compound & space group & system & theory & remark & result & measured \\
\hline
Pd$_{2}$RuSc$_{3}$ & P4/mmm, No. 123 & - & r²SCAN & - & C11 209 GPa; C12 81.5 GPa; C13 113 GPa; C33 142 GPa; C44 49.6 GPa; C66 49.6 GPa & - \\
AmOPZn & R$\bar{3}$m, No. 166 & - & r²SCAN & - & ρλ product along the least favorable axis 80.2 ×10⁻¹⁶ Ω m²; transport spin polarization 100 % & - \\
BaCrO$_{6}$SnSr & F$\bar{4}$3m, No. 216 & -1.5% biaxial strain in the (001) plane & r²SCAN & - & cell volume per atom 12.6 A^3/atom & - \\
AlGa$_{2}$O$_{12}$V$_{3}$ & C2/m, No. 12 & - & r2SCAN+U & - & shear modulus of elasticity 71 GPa; Young's modulus 187 GPa & - \\
dolomite (C$_{2}$CaMgO$_{6}$) & - & at 300 K & r²SCAN & - & 50% thermal conductivity accumulation frequency 99 cm-1; 90% thermal conductivity accumulation frequency 215 cm-1 & - \\
Fe$_{2}$O$_{4}$Si & R$\bar{3}$, No. 148 & - & r2SCAN+U & - & C11 286 GPa; C12 157 GPa; C13 152 GPa; C33 311 GPa; C44 63.0 GPa; C14 3.6 GPa & - \\
CaAuIn2 & Cmcm & - & r²SCAN & - & phonon free energy at 50 K 19 meV per atom; phonon free energy at 100 K 12 meV per atom; phonon free energy at 200 K -16 meV per atom; phonon free energy at 298 K -56 meV per atom; phonon free energy at 600 K -222 meV per atom; phonon free energy at 1000 K -503 meV per atom & - \\
SScSe & C2/m, No. 12 & - & r²SCAN & - & one-dimensional r.m.s. amplitude of vibration of scandium atoms at 0 K 0.048 Å; one-dimensional r.m.s. amplitude of vibration of selenium atoms at 0 K 0.046 Å; one-dimensional r.m.s. amplitude of vibration of sulfur atoms at 0 K 0.051 Å & - \\
H$_{3}$RhY & Cmcm, No. 63 & - & r²SCAN & - & interband contribution to ε$_{2}$ at 0.5 eV 5.4; interband contribution to ε$_{2}$ at 0.75 eV 5.6; interband contribution to ε$_{2}$ at 1 eV 4.0; interband contribution to ε$_{2}$ at 1.25 eV 3.2; interband contribution to ε$_{2}$ at 1.5 eV 8.3; interband contribution to ε$_{2}$ at 2 eV 13 & - \\
CuGaHg$_{2}$S$_{4}$ & I$\bar{4}$, No. 82 & conduction-band electrons & r2SCAN+SOC & The undoped crystal's own electrons and holes change the coefficient by 10 μV/K or more up to 10¹⁸ per cm³ at 600 K and up to 10¹⁹ at 900 K, and the second set's often at heavier doping and lower temperature too. Those values hang on the gap, and on giving electrons and holes the same relaxation time. r2SCAN usually makes a gap too narrow. HSE06 gives these bands a gap of 0.97 eV & thermoelectric power at 900 K and a carrier density of 1e+18 cm⁻³ -95 μV K⁻¹; thermoelectric power at 900 K and a carrier density of 1e+19 cm⁻³ -110 μV K⁻¹ & - \\
Ag$_{3}$Pt & Pm$\bar{3}$m, No. 221 & +1% uniaxial strain along [001] & EAM (force field) & - & wavenumber of the lowest-lying optical phonon at the Brillouin zone centre (negative if imaginary) 98.94 cm-1 & - \\
ZnSnP$_{2}$ (110) grown on ZnSnAs$_{2}$ (110) & - & - & r2SCAN+rVV10 & not checked against measurements & VBO (film − the substrate) -0.39 eV; CBO (film − the substrate) 0.63 eV & - \\
AcClO$_{2}$Pb & I4mm, No. 107 & - & r2SCAN+rVV10 & - & heat of formation -2.61 eV atom⁻¹ & - \\
Al$_{3}$BSb$_{4}$ & R3m, No. 160 & at 0.5 GPa & MACE-MPA-0 (machine-learned potential) & - & wavenumber of the lowest-lying optical phonon at the Brillouin zone centre (negative if imaginary) 42.33 cm-1 & - \\
ZrSeI & Pmmn & - & r2SCAN+rVV10 & - & shortest Zr–Se bond length 2.66 Å; shortest Zr–I bond length 2.95 Å & - \\
AlHfNbO$_{6}$ & P4$_{2}$nm, No. 102 & - & SCAN & - & density 6.65 g/cm^3 & - \\
Kr & Im$\bar{3}$m, No. 229 & - & r2SCAN+D3(BJ) & - & cell volume per atom 47.5 A^3/atom & - \\
Co$_{2}$PtZr$_{2}$ & P4/mbm, No. 127 & - & r²SCAN & - & abs(m$_{spin}$) on Zr (SOC) 0.15 μ_B; abs(m$_{spin}$) on Co (SOC) 1.11 μ_B; total spin magnetization with SOC 1.51 μB per formula unit & - \\
KTP-type GeKO$_{5}$P & - & Sb substituting for Ge, site 4a at 0.13 0.5 0.56 & r2SCAN with HSE06 band edges & - & transition level (+/-) above E$_{v}$ 3.94 eV; transition level (+/-) below E$_{c}$ 1.70 eV & - \\
Bi$_{2}$FeHfO$_{6}$(010) slab & P2$_{1}$/c, No. 14 & 6.0 Å film & GGA-PBEsol & - & highest spin magnetic moment among all atomic sites 3.462 μ_B & - \\
BaSe$_{3}$ & P$\bar{4}$2$_{1}$m, No. 113 & at 0.5 GPa & r²SCAN & - & wavenumber of the lowest-lying optical phonon at the Brillouin zone centre (negative if imaginary) 59.98 cm-1; lattice thermal conductivity at 300 K, averaged over x, y and z 1.160 W/m-K; 300 K lattice thermal conductivity (LTC) transverse to the c axis 1.183 W/m-K; lattice thermal conductivity κ$_{L}$ along c at 300 K 1.115 W/m-K; orientation-averaged phonon thermal conductivity at 300 K for isotopically pure material 1.167 W/m-K & BaSe3 (P-421m) at ambient pressure: thermal conductivity 1.07 W/(m K) (polycrystal, 295 K, total thermal conductivity of a semiconductor) \\
GaH$_{8}$LiN$_{4}$ & P2$_{1}$, No. 4 & holes & r2SCAN+SOC & - & thermoelectric power at 900 K and a carrier density of 1e+18 cm⁻³ 763 μV K⁻¹; thermoelectric power at 900 K and a carrier density of 1e+19 cm⁻³ 565 μV K⁻¹; thermoelectric power at 900 K and a carrier density of 1e+20 cm⁻³ 367 μV K⁻¹; thermoelectric power at 900 K and a carrier density of 1e+21 cm⁻³ 174 μV K⁻¹ & - \\
olivine FeMgO$_{4}$Si & - & - & r2SCAN+U & - & average on-site IFC (Mg) 151 N/m; average on-site IFC (Fe) 169 N/m; average on-site IFC (Si) 727 N/m; average on-site IFC (O) 283 N/m & - \\
C$_{18}$H$_{6}$F$_{6}$N$_{2}$O$_{4}$ & P2$_{1}$/c, No. 14 & H-site vacancy, site 4e at 0.23 0.73 0.07, in equilibrium with the phases into which the crystal would decompose & r2SCAN+rVV10 with HSE06 band edges & further charges may be stable & ΔH$_{f}$ (E$_{F}$ = E$_{VBM}$ + E$_{g}$/2) 1.67 eV & - \\